TiMoBC (Cmcm) by r2SCAN+rVV10 → magnetic moment 0.00 μB per atom
potassium aluminium molybdate (P-3m1) by r2SCAN → magnetic moment 0.00 μB per atom
CaCoO3 (Imma) by r2SCAN → magnetic moment 0.49 μB per atom
LaMg2Ga2 (P4/mmm) by r2SCAN → magnetic moment 0.00 μB per atom
K2Ni2(SeO3)3 (R3m) by r2SCAN+U → magnetic moment 0.00 μB per atom
PuCoC2 (Amm2) by r2SCAN → magnetic moment 0.00 μB per atom
zirconium silicon telluride (P4/nmm) by optB88-vdW → magnetic moment 0.00 μB per atom
Ca4AuHgCd2 (P4/mmm) by r2SCAN → magnetic moment 0.00 μB per atom
Ba2SbCl (R-3m) by r2SCAN+rVV10 → magnetic moment 0.00 μB per atom
Pb2BrClF2 (P4/nmm) by r2SCAN+rVV10 → magnetic moment 0.00 μB per atom
CsSn2Cl5 (I4/mcm) by r2SCAN+rVV10 → magnetic moment 0.00 μB per atom
Hf3Mo (Fm-3m) by r2SCAN+rVV10 → magnetic moment 0.00 μB per atom
CuMn6AsTe5 (Amm2) by r2SCAN → magnetic moment 0.00 μB per atom
HgIn2Se2 (P-6m2) by r2SCAN → magnetic moment 0.00 μB per atom
Ti3As4Se2S4 (P-3m1) by r2SCAN → magnetic moment 0.00 μB per atom
CdZn2PBr3 (Pm) by r2SCAN+rVV10 → magnetic moment 0.00 μB per atom
Ti2W2Al2C5 (P-6m2) by PBEsol → magnetic moment 0.00 μB per atom
MnO2 (I41/amd) by r2SCAN+U → magnetic moment 0.00 μB per atom
SnF3 (R-3) by r2SCAN → magnetic moment 0.00 μB per atom
MoS2Br12 (C2/m) by r2SCAN+U+rVV10 (remark: the magnetic order is undecided) → magnetic moment 0.00 μB per atom
ThAu3 (Pmmn) by r2SCAN → magnetic moment 0.00 μB per atom
Ca3Be4(N3)2N4 (P4) by PBE → magnetic moment 0.00 μB per atom
BaPd2AsP (I4/mmm) by r2SCAN → magnetic moment 0.00 μB per atom
RbEuS2 (R-3m) by PBE → magnetic moment 1.50 μB per atom
Ni3Pd (P-3m1) by PBE → magnetic moment 0.57 μB per atom; vs measured: Ni0.75Pd0.25 (alloy, Fm-3m): saturation moment per atom 0.59 μB
RbSbSe2 (P-1) by r2SCAN+rVV10 → magnetic moment 0.00 μB per atom
RbHg2F6 (Fm-3m) by r2SCAN → magnetic moment 0.00 μB per atom
Rb2TlSbO3 (P213) by r2SCAN → magnetic moment 0.00 μB per atom
ZnZrN2 (R-3m) by r2SCAN+D4 → magnetic moment 0.00 μB per atom
Li2BiAuSe3 (Cc) by r2SCAN+rVV10 → magnetic moment 0.00 μB per atom
Y2BrCl5 (Amm2) by r2SCAN+rVV10 → magnetic moment 0.00 μB per atom
GaAlSeS2 (P-3m1) by r2SCAN+rVV10 → magnetic moment 0.00 μB per atom